Computed values

Formula  Space group  System  Functional  Remark  VBM depth below vacuum [eV]  lab value
Pt2SSe3  Pm  sheet, 1 layer  r2SCAN+rVV10  doubtful  6.17  -
Cu2CdGeTe2S2  C2  (100) surface  DFT (r2SCAN)  -  4.89  -
(100)-oriented ordered Sr₀.₅Ca₀.₅TiO₃ surface  Pmc2₁  top layer SrO, then O, from the bulk band edges  hybrid DFT (HSE06)  -  4.38  -
ordered AgBr₀.₅I₀.₅  -  freestanding sheet, 2L, θ = 180°, I atop Ag  r2SCAN+D3(BJ)  doubtful  6.33  -
(010)-oriented ordered In₀.₂₅Ga₀.₇₅N surface  Pmn2₁  -  DFT (r2SCAN)  -  5.42  -
Cd4Te3S  Pmm2  (010) surface, ending in CdS over CdTe, from the bulk band edges  r2SCAN+rVV10  -  5.46  -
W2O2(PO4)(P2O7)  P-1  (001) surface, ending in O over O and WO2, from the bulk band edges  hybrid DFT (HSE06)  -  7.54  -
(10-11)-oriented Sc₃MoO₆ surface  R-3  top layer a half layer of Mo, then O, from the bulk band edges  r2SCAN+U  -  5.01  -
AgSnF5  C2/c  (10-2) surface, ending in F over AgSnF3, from the bulk band edges  hybrid DFT (HSE06)  -  7.76  -
(11-20)-oriented NaPrS₂ surface  R-3m  thickness t = 6.1 Å  DFT (PBEsol)  -  3.20  -
LaCrSe3  Pnma  (100) surface, ending in Se over La, from the bulk band edges  DFT (r2SCAN)  -  5.14  -
(010)-oriented BaHfSe₃ surface  Cmcm  thickness t = 10.7 Å  HLE16  -  5.47  -
CoSbS (cobalt antimony sulfide)  P2₁3  (100) face, non-spin-polarized  r2SCAN+rVV10  -  5.01  -
PtRuP8F24  Cmm2  (100) surface  r2SCAN+rVV10  -  5.87  -
(001)-oriented Tl₂ZrTe₃ surface  P2₁/m  -  DFT (r2SCAN)  -  3.99  -
GeSe  Imm2  (100) surface, 11.3 Å film  MS-PBEl  -  5.11  GeSe (orthorhombic layered, Pnma): surface ionisation energy = 5.12 eV ((100) face, UPS)
(10-2)-oriented CuTi₂O₂(PO₄)₂ surface  P2₁/c  top layer O, then Ti, from the bulk band edges  hybrid DFT (HSE06)  -  8.57  -
ZnFeAlO4  Imma  (110) surface, ending in half a plane of Zn over FeAlO4, from the bulk band edges  hybrid DFT (HSE06)  -  6.47  -
(131)-oriented Pb₆S₅ surface  C2/m  -  r2SCAN+rVV10  -  3.67  -
(110)-oriented ordered Ga₀.₂₅Al₀.₇₅Sb surface  P-43m  top layer Al₂Sb₂, then GaAlSb₂, from the bulk band edges  hybrid DFT (HSE06)  -  5.12  -
ZnCN₂ (zinc cyanamide)  I-42d  (110) face, thickness t = 6.2 Å  EV93  doubtful: the cells may differ in a second way, such as a distortion that only some of them made, so their differences needn't come from the stated change  5.72  -
(11-20)-oriented Gd₃ScO₆ surface  R-3  top layer a half layer of Gd, then O, from the bulk band edges  DFT (r2SCAN)  -  3.61  -
(110)-oriented CaGaI₃ surface  C2/m  thickness t = 6.5 Å  HSEsol  -  6.51  -
(011)-oriented alpha-tin selenide surface  Pnma  top layer Se, then Sn, from the bulk band edges  r2SCAN+rVV10  -  4.96  SnSe (orthorhombic (GeS-type, Pnma)): surface ionisation energy = 4.92 eV ((100) face, XPS secondary cut-off)